DFT results

compound  space group  system  functional  remark  result  experiment
rhombohedral IrCo2AgAl4  R-3m  -  MACE-MPA-0 (machine-learned potential)  -  mean atomic volume 13.3 Å^3/atom  -
triclinic Bi4MgO8  P1  -  r²SCAN  signs depend on the cell's orientation  piezoelectric constant d31 -10.7 pC/N; piezoelectric constant d32 1.9 pC/N; piezoelectric constant d33 8.7 pC/N; piezoelectric constant d34 1.0 pC/N; piezoelectric constant d35 -79.2 pC/N; piezoelectric constant d36 -50.5 pC/N  -
triclinic MgBeSnPbAs4  P1  -  MACE-MPA-0 (machine-learned potential)  -  Hill shear modulus 19.77 GPa; Hill-averaged Young's modulus 53.04 GPa; highest zone-center phonon frequency of the computed cell 497.8 cm^-1; configurational energy (I-4 ordering taken as zero) -7.884 meV/atom; VRH Poisson's ratio 0.342; longitudinal wave velocity of the polycrystalline aggregate 3.951 km/s  -
orthorhombic GeO2  Ama2  -  DD-RSH-CAM  -  calculated lowest direct band-gap energy E_dir 8.479 eV; median ħω of optical transitions 15.63 eV  GeO2 (rutile, P42/mnm): band gap 4.68 eV (10 K, optical absorption)
tetragonal TiRhPd2  P4/mmm  -  r²SCAN  -  electric field gradient (EFG) Vzz at palladium nuclei -5.16 ×10²¹ V/m²; asymmetry parameter of the electric field gradient at Pd 0.22; Pd quadrupolar coupling magnitude 82.3 MHz; max. NQR freq. (Pd) 24.5 MHz  -
Ni5As  Cmmm  -  GGA-PBEsol  -  lowest Γ-point phonon frequency excluding acoustic modes (imaginary reported as negative) 142.9 cm^-1  -
K2NiF4-type Rb2MgF4  -  -  HSE  -  high-frequency relative permittivity 2.04; refraction index 1.43; birefringence Δn 0.004; below-gap reflectance 0.031; clamped-ion polarisability 6.95 Å³ per formula unit  -
orthorhombic VOBr2  Immm  spins alternating (110) planes  r2SCAN+D3(BJ)  -  net spin moment 0.00 μB/atom  -